{"compound": "stannite InZn2CuS4(100)", "system": "slab thickness = 8.1 Å", "method": "HISS", "calculated band gap [eV]": 2.7}
{"compound": "V15ZrP64", "space_group": "C2, monoclinic", "method": "DFT-r2SCAN", "heat of formation [eV/atom]": -0.4}
{"compound": "GaZnZrCa", "space_group": "F-43m, cubic", "method": "DFT-PBEsol", "min. optical phonon freq. at Γ (imag. as negative) [cm-1]": 125.7, "mean free path le of conduction electrons at 300 K [nm]": 2.686}
{"compound": "PbGe2SSe2", "space_group": "Imm2, orthorhombic", "system": "at 4 GPa", "method": "AK13", "median energy of optical excitations [eV]": 2.734}
{"compound": "ReK3H6", "space_group": "Fm-3m, cubic", "method": "DFT-r2SCAN", "principal component of the electric field gradient at the hydrogen site [×10²¹ V/m²]": 1.12, "EFG asymmetry parameter η at the H site": 0.23, "magnitude of CQ(H) [MHz]": 0.077, "H NQR frequency ν_NQR (highest line) [MHz]": 0.062}
{"compound": "InHg2AgTe4", "space_group": "I-42m, tetragonal", "system": "free carriers (electrons)", "method": "r²SCAN+SOC", "remark": "The undoped crystal's own electrons and holes change the coefficient by 10 μV/K or more up to 10¹⁸ per cm³ at 300 K, up to 10¹⁸ at 600 K and up to 10¹⁹ at 900 K, and the second set's often at heavier doping and lower temperature too. Those values hang on the gap, and on giving electrons and holes the same relaxation time. r2SCAN usually makes a gap too narrow. HSE06 gives these bands a gap of 0.25 eV", "Seebeck coefficient S at T = 600 K and doping concentration 1e+18 cm⁻³ [uV/K]": -74, "Seebeck coefficient S at T = 600 K and doping concentration 1e+19 cm⁻³ [uV/K]": -81}
{"compound": "NbTaSr4O9", "space_group": "P3c1, trigonal", "method": "PET-OMat-S (machine-learned potential)", "G_VRH [GPa]": 40.68, "isotropic Young's modulus in the Voigt–Reuss–Hill (VRH) scheme [GPa]": 106.8, "c11 [GPa]": 183.0, "c12 [GPa]": 96.18, "c13 [GPa]": 46.14, "c33 [GPa]": 136.0}
{"compound": "PtRu on amorphous SiO2", "method": "r²SCAN with HSE06 band edges", "remark": "a learned potential made the glass; doubtful", "Schottky barrier to the valence band [eV]": 4.314}
{"compound": "Rh4SiB", "space_group": "C2/c, monoclinic", "method": "DFT-r2SCAN", "principal component of the electric field gradient at the silicon site [×10²¹ V/m²]": 0.36, "EFG asymmetry parameter η at the Si site": 0.52, "principal component of the electric field gradient at the boron site [×10²¹ V/m²]": -0.39, "EFG asymmetry parameter η at the B site": 0.92, "magnitude of CQ(B) [MHz]": 0.383, "B NQR frequency ν_NQR (highest line) [MHz]": 0.217}
{"compound": "SrMn2As2", "space_group": "P-3m1", "method": "DFT-PBEsol", "remark": "not the ground state", "calculated band gap [eV]": 0.0}
{"compound": "rock-salt BaTe", "space_group": "Fm-3m", "system": "electrons", "method": "r²SCAN+SOC", "Seebeck coefficient S at T = 900 K and doping concentration 1e+18 cm⁻³ [uV/K]": -632, "Seebeck coefficient S at T = 900 K and doping concentration 1e+19 cm⁻³ [uV/K]": -435, "Seebeck coefficient S at T = 900 K and doping concentration 1e+20 cm⁻³ [uV/K]": -242, "Seebeck coefficient S at T = 900 K and doping concentration 1e+21 cm⁻³ [uV/K]": -86}
{"compound": "AlFeV", "space_group": "I4mm, tetragonal", "method": "DFT-r2SCAN", "elastic tensor component C11 [GPa]": 214, "elastic tensor component C12 [GPa]": 52.5, "elastic tensor component C13 [GPa]": 99.4, "elastic tensor component C33 [GPa]": 198, "elastic tensor component C44 [GPa]": 111, "elastic tensor component C66 [GPa]": 141}
{"compound": "AuPdBa3", "space_group": "C2/m, monoclinic", "method": "DFT-r2SCAN", "plasma frequency ωp [eV]": 2.52, "rms Fermi velocity ⟨v_F²⟩^(1/2) [×10⁵ m/s]": 3.68, "bulk resistivity × electron mean free path [×10⁻¹⁶ Ω m²]": 30.7, "lowest Drude plasma frequency [eV]": 2.40, "largest principal value of ωp [eV]": 2.65, "product of resistivity and electron mean free path along the most favourable axis [×10⁻¹⁶ Ω m²]": 27.2}
{"compound": "cobalt monoboride (CoB)", "space_group": "Cmcm, orthorhombic", "method": "vdW-DF-cx", "N(E) within ~0.2 eV of EF [states/eV per atom]": 0.364, "mean magnitude of the group velocity on the Fermi surface [10⁵ m/s]": 3.159}
{"compound": "YSeS", "space_group": "Pmmm, orthorhombic", "system": "1:1 superlattice", "method": "DFT-PBEsol", "reflectivity R(λ = 589 nm) [%]": 26.27, "n(589 nm)": 3.061, "k (589 nm)": 0.342, "n(193 nm)": 1.997, "k (193 nm)": 2.128}
{"compound": "RhSc2As2", "space_group": "P6_3/mmc, hexagonal", "method": "DFT-r2SCAN", "volume [Å^3/atom]": 18}
{"compound": "PbZrO3/Ba0.5Ca0.5SnO3 on YLuO3(001)", "method": "a dielectric-dependent hybrid+SOC", "VBO (PbZrO3 relative to Ba0.5Ca0.5SnO3) [eV]": 1.492, "calculated band gap Eg of PbZrO3 [eV]": 3.461, "calculated band gap Eg of Ba0.5Ca0.5SnO3 [eV]": 3.921}
{"compound": "Mn3Ni9Ga3Al", "space_group": "Pm-3m", "method": "DFT-r2SCAN", "DOS at EF [per eV per atom]": 0.63}
{"compound": "Be3Pd2Rh", "space_group": "P-3m1, trigonal", "method": "DFT-r2SCAN", "net magnetization [μB per atom]": 0.0}
{"compound": "SbGaBr6", "space_group": "R-3", "method": "SevenNet-0 (machine-learned potential)", "c44 [GPa]": 14.91, "polycrystalline Poisson's ratio ν (Hill average)": 0.163, "longitudinal sound velocity vl (polycrystalline) [km/s]": 2.524, "vt (polycrystal) [km/s]": 1.602, "θD from elastic constants [K]": 165.0}
{"compound": "Ca2ScPt3Si4", "space_group": "P-4m2", "method": "DFT-r2SCAN", "modulus of rigidity [GPa]": 39.9, "Young's modulus [GPa]": 108, "Poisson coefficient": 0.35, "density [g/cc]": 7.45, "bulk modulus −V(∂P/∂V) [GPa]": 117, "A^U": 0.16}
{"compound": "NiLaSi", "space_group": "P2_13, cubic", "method": "DFT-r2SCAN", "lanthanum 5d occupation number per atom": 2.2, "centre of gravity of the occupied La 5d states with respect to the Fermi energy [eV]": -2.46, "lanthanum 4f occupation number per atom": 0.2, "centre of gravity of the occupied La 4f states with respect to the Fermi energy [eV]": -1.79, "nickel 3d occupation number per atom": 8.9, "centre of gravity of the occupied Ni 3d states with respect to the Fermi energy [eV]": -2.36}
{"compound": "AlVAc2O6", "space_group": "Fm-3m, cubic", "system": "Cd_Al defect, 1 of 4 replaced", "method": "DFT-PBEsol", "substitutional energy [eV]": 6.2}
{"compound": "Sn7Ti10", "space_group": "P-31m, trigonal", "method": "DFT (LDA)", "remark": "doubtful: it includes the strain energy of another functional's geometry", "heat of formation [eV/atom]": -0.4}
{"compound": "RhCo2Sb3", "space_group": "P6_3/mmc, hexagonal", "method": "r²SCAN+rVV10", "remark": "the magnetic order is undecided", "highest magnetic moment on any atom [Bohr magnetons]": 0.41, "μ_0M_s [T]": 0.00, "absolute DOS spin polarization at EF [%]": 0.00, "E(lowest non-FM order) − E(FM) [meV per magnetic atom]": -2}
{"compound": "Al2SrSe4", "space_group": "I422, tetragonal", "system": "with the lattice vectors of CaAl2Se4", "method": "PBE0", "calculated band gap [eV]": 4.6}
{"compound": "NiTi2Si2", "space_group": "P4/mbm, tetragonal", "method": "DFT-r2SCAN", "modulus of rigidity [GPa]": 111, "Young's modulus [GPa]": 274}
{"compound": "wolframite-type magnesium molybdate", "method": "r²SCANh", "static relative permittivity": 14, "measured": "MgMoO4 (C2/m): static permittivity 7 (polycrystal, microwave measurement)"}
{"compound": "Mn2BaGe2(104)", "space_group": "I4/mmm, tetragonal", "method": "DFT-r2SCAN", "surface energy [J m⁻²]": 0.9}
{"compound": "SrBa4Te5", "space_group": "R-3m, rhombohedral", "method": "r²SCAN+SOC", "σa/τ (undoped, 900 K) [×10¹⁸ per Ω m s]": 0.00024, "σc/τ (undoped, 900 K) [×10¹⁸ per Ω m s]": 0.00018}
{"compound": "AlPd12Y4", "space_group": "Im-3m, cubic", "method": "DFT-r2SCAN", "modulus of rigidity [GPa]": 45.0, "Young's modulus [GPa]": 122, "Poisson coefficient": 0.35, "density [g/cc]": 9.36, "bulk modulus −V(∂P/∂V) [GPa]": 138, "A^U": 0.00}
{"compound": "Bi2Mg2Ra", "space_group": "P-3m1, trigonal", "method": "r²SCAN+rVV10", "formation energy relative to the convex hull [meV/atom]": 0.0, "cohesion energy [eV/atom]": 2.82, "density [g/cc]": 6.54, "formation energy with SOC [eV/atom]": -0.717}